DFT results

We ran DFT-r2SCAN on SrScFe2O5 (space group Pmma) and found that its highest spin magnetic moment among all atomic sites is 3.900 μB.

We ran at 0 K, r²SCAN on MgGaCl3 (space group R3m) and found that its largest clamped electro-optic coefficient is 14.81 pm/V, its n³r^S in the optimum orientation is 91.8 pm/V and its maximum clamped n³r/ε (ε along the applied field) is 5.90 pm/V.

We ran PBEsol+DMFT at 600 K with a fixed double counting on CrNi2H2 (space group C2/m) (double counting: fixed, kelvin: 600) and found that its proportion of states on the magnetic ions at the poorer edge of the DMFT band gap, defined as 0 if the gap is absent or set by a broad band is 0.0 %.

We ran DFT-PBEsol on B2 rhodium aluminide and found that its Poisson's ratio νH in the Hill approximation is 0.289, its longitudinal acoustic velocity (polycrystalline average) is 6.548 km/s, its S-wave velocity of the polycrystalline material is 3.568 km/s and its θD^el is 502.1 K.

We ran r²SCAN+rVV10 on ReSi2CN3 (space group R3m) (remark: without LO-TO splitting) and found that its maximum zone-center phonon frequency (no LO-TO splitting) is 1057 cm^-1.

We ran DFT-PBE on the (100) NaCl-type lanthanum monoxide surface and found that its surface formation energy is 0.74 J m⁻².

We ran r²SCAN+rVV10 on PZT 50/50 (Pb2ZrTiO6) (space group P4mm) and found that its net magnetization is 0.00 μB/atom.

We ran DFT-PBEsol on B3N2As (space group I-4m2) and found that its orientationally averaged effective hole mass (harmonic average) is 0.399 mₑ, its isotropic shear modulus μ (Hill approximation) is 221.1 GPa, its modulus of elasticity (Hill average) is 515.1 GPa, its c11 is 561.6 GPa and its c12 is 62.13 GPa.

We ran DFT-r2SCAN on ZrCoSi (space group Pnma) (remark: the magnetic order is undecided) and found that its largest atomic magnetic moment is 0.84 μB, its net magnetization is 0.21 T, its unsigned degree of spin polarisation at EF is 15 % and its E(lowest non-FM order) − E(FM) is 1 meV per magnetic atom.

We ran MACE-MPA-0 (machine-learned potential) on ordered PdGe0.5Si0.5 (space group Pmm2) and found that its lowest zone-centre optic mode frequency (negative when imaginary) is 88.86 cm^-1.

We ran PBEsol+DMFT at 600 K with a fixed double counting, paramagnetic on Co3Ni2Rh (space group C2/m) (double counting: fixed, kelvin: 600) and found that its paramagnetic DMFT band gap is 0.0 eV, its DMFT mass enhancement 1/Z is 2.1, its electronic specific heat coefficient γ per formula unit from dynamical mean-field theory is 83.1 mJ/(mol K²), its largest long-lived local moment along one axis in paramagnetic DMFT is 0.9 μB and its maximum instantaneous local moment along a single axis (DMFT) is 1.68 μB.

When MgZnGe (space group F-43m) is calculated with DFT-r2SCAN, the enthalpy of formation is -0.09 eV per atom.

We ran r²SCAN+rVV10 on BaIr (space group P6_3/mmc) and found that its net magnetization is 0.00 μB/atom.

When an atomically thin sheet of WSSe (parallel bilayer, S-on-W stacking) is calculated with PBE+D3(BJ), the interlayer binding energy Eb of the two sheets is 0.553 J m⁻².

When Ti3Ru2Os (space group P-3m1) is calculated with TPSS, the enthalpy of formation is -0.76 eV per atom.

We ran DFT-r2SCAN on copper antimony disulfide (CuSbS2) (space group Cmc2_1) (remark: without LO-TO splitting) and found that its maximum zone-center phonon frequency (no LO-TO splitting) is 334 cm^-1. As measured, CuSbS2 (orthorhombic chalcostibite, Pnma) has a highest zone-centre phonon of 332 cm⁻¹ (film, Raman spectroscopy).

We ran PET-MAD-S 1.6 (machine-learned potential) on bcc tantalum (biaxial ε∥ = -0.75%, (001) plane) and found that its strain-induced change in total energy is 0.616 meV/atom and its half-trace of the in-plane stress tensor (compression negative) is -0.786 GPa.

When α-lithium aluminate (space group R-3m) (biaxial ε∥ = +0.8%, (11-20) plane) is calculated with MACE-MPA-0 (machine-learned potential), the average volume per atom is 8.4 Å³/atom. In experiments on unstrained LiAlO2 (P41212), the volume is 10.52 Å³/atom (diffraction).

When B2 CaCd is calculated with DFT-PBEsol, the bulk modulus B is 36 GPa.

When BeF2 (space group P6222) is calculated with GW (G0W0 from PBEsol), the calculated lowest direct band-gap energy E_dir is 12.89 eV.

When potassium (K) (space group Fm-3m) is calculated with PET-MAD-S 1.6 (machine-learned potential), the isotropic shear modulus μ (Hill approximation) is 1.85 GPa, the modulus of elasticity (Hill average) is 4.66 GPa, the c11 is 4.46 GPa, the c12 is 2.53 GPa, the c44 is 2.86 GPa and the Poisson's ratio νH in the Hill approximation is 0.256. Experimentally, K (Im-3m) has a Poisson's ratio of 0.381 (Voigt-Reuss-Hill average of measured elastic constants). Experimentally, K (bcc, Im-3m) has a Young's modulus of 3.5 GPa (83 K). Experimentally, K (phase not stated) has a shear modulus of 1.3 GPa (90 K, low reliability).

When TiWRuC (space group P6_3mc) is calculated with DFT-r2SCAN, the lowest zone-centre optic mode frequency (negative when imaginary) is 39.27 cm^-1.

When rocksalt boron nitride is calculated with DFT (LDA), the calculated Eg is 1.44 eV. In the lab, BN (hexagonal, P63/mmc) shows a band gap of 6.0 eV (direct).

We ran DFT (LDA) on ZrCuZn (space group Imma) (compare: structure) and found that its LDA equilibrium volume is 14.79 Å³/atom, its LDA formation energy is -0.216 eV per atom and its largest magnetic moment on any atom from DFT-LDA is 0.00 μB.